Cu0.875Ag0.125GaS2 (I-42d), random alloy by r²SCAN -> volume 18.9 Å³ per atom
Ba₅Ga₆O₁₄ (Cmc2₁, no. 36) by r²SCAN -> electron mass (along a) 0.33 m_e, electron mass (along b) 0.38 m_e, electron mass (along c) 0.49 m_e
NaLiSrBr₄ (Cm, no. 8), at 4 gigapascals by HSE06 (remark: without LO-TO splitting) -> highest zone-center phonon frequency 275 cm⁻¹
V3B2 (P4/mbm) by vdW-DF3-opt2 -> volume 9.7 Å³ per atom [lab value: volume = 10.02 Å³/atom (diffraction)]
KSnPS₄ (P2₁/c, no. 14), sulfur interstitial, optimal growth conditions for forming the defect by r²SCAN with HSE06 band edges (remark: further charges may be stable) -> formation energy with Fermi level in mid gap 0.68 eV
Bi₃PS₃(001) surface (P2₁/m, no. 11), top layer S, then Bi₂P by r²SCAN+rVV10 -> calculated gap at face 0.66 eV
ZnIn2Se2S2 (P1) by r²SCAN + spin-orbit coupling -> undoped conductivity over relaxation time (best conducting, 900 K) 0.00020 ×10¹⁸ per Ω m s, undoped conductivity over relaxation time (second, 900 K) 0.00016 ×10¹⁸ per Ω m s, undoped conductivity over relaxation time (third, 900 K) 0.00013 ×10¹⁸ per Ω m s
Fe₄AlGe (C2/m, no. 12) by r²SCAN -> elastic constant (C44) 28.5 GPa, elastic constant (C55) 129 GPa, elastic constant (C66) 130 GPa, elastic constant (C15) -7.9 GPa, elastic constant (C25) -1.3 GPa, elastic constant (C35) 6.5 GPa
AgCuHgSiSe₄ (I4̄, no. 82), mercury vacancy, optimal growth conditions for forming the defect by r²SCAN with HSE06 band edges (remark: further charges may be stable) -> formation energy with Fermi level at valence band top (charge -1) 1.84 eV, formation energy with Fermi level at valence band top (charge -2) 2.08 eV
Ca₂TeO₅ (C2/c, no. 15), at a temperature of 600 K by r²SCAN -> lattice thermal conductivity within one 100 nm grain (a) 2.2 W/(m K), lattice thermal conductivity within one 100 nm grain (b) 2.1 W/(m K), lattice thermal conductivity within one 100 nm grain (c) 3.0 W/(m K)
NiCu₃Au₄ (Pmmm, no. 47) by r²SCAN -> mean Bader basin volume (Ni) 10.9 Å³, mean Bader basin volume (Cu) 10.8 Å³, mean Bader basin volume (Au) 17.9 Å³
Sc₆FeIn₂ (P6̄2m, no. 189) by r²SCAN -> shear modulus 35.8 GPa, Young's modulus 91.4 GPa, Poisson ratio 0.28, density 4.56 g/cm³, hydrostatic bulk modulus 68.2 GPa, universal anisotropy index 0.41
Nb₄Mn₅Ge₃ (C2/m, no. 12) by r²SCAN -> net magnetic moment 0.00 μB per atom
Sr₂FeAmO₆ (Fm3̄m, no. 225) by r²SCAN+U shifted to the HSE06 gap -> refractive index at long wavelengths 2.28, electronic permittivity 5.21, refractive index at 589 nm 2.43, onset of direct absorption at 1 per μm 2.90 eV, calculated onset above band gap 0.50 eV, onset of direct absorption at 10 per μm 3.47 eV
BiCu₃S₃ (P2₁2₁2₁, no. 19) by r²SCAN -> formation energy -0.29 eV per atom [lab value: formation enthalpy = -209.9 kJ/mol (298 K, EMF)]
MnFeRhGe (Pmn2₁, no. 31) by r²SCAN -> calculated band gap 0.00 eV
BaVSi₂O₇(101) surface (I4/m, no. 87), top layer O, then O and V, from the bulk band edges by HSE06 -> surface ionization energy 7.66 eV
Hf₂CuSb₃ (P4̄m2, no. 115) by r²SCAN -> electrons per atom (filled shells, Hf 5d) 3.2, band centre from the Fermi level (filled shells, Hf 5d) -2.39 eV, electrons per atom (filled shells, Cu 3d) 9.7, band centre from the Fermi level (filled shells, Cu 3d) -3.06 eV, electrons per atom (filled shells, Sb 5s) 1.6, band centre from the Fermi level (filled shells, Sb 5s) -9.51 eV
La2MoO6 (C2/c) by r²SCAN shifted to the HSE06 gap -> refractive index at 589 nm (along b) 2.13, refractive index at 589 nm (at 9° from c) 2.17, refractive index at 589 nm (nearly perpendicular to the bc plane) 2.22
ZrIr₂Zn (P4/mmm, no. 123), (110) biaxial strain, ε = +0.75% by r²SCAN -> strain normal to the (110) plane -0.549 %
ThPtAl (P31m, no. 157), neutral platinum vacancy (9-fold site), 54-atom simulation cell, with respect to the elemental phases by MS-PBEl (remark: doubtful: it includes the strain energy of another functional's geometry) -> formation energy 3.53 eV
ScZnSn₂ (P4/mmm, no. 123) by r²SCAN -> calculated band gap with spin-orbit coupling 0.00 eV
Li₄EuN₂ (I4₁/amd, no. 141) by r²SCAN -> permittivity at 633 nm (ε1) 5.3, permittivity at 633 nm (ε2) 2.8
lead niobate (C2/m, no. 12) by HSEsol -> lowest optical phonon at the zone centre (negative if imaginary) 51.38 cm⁻¹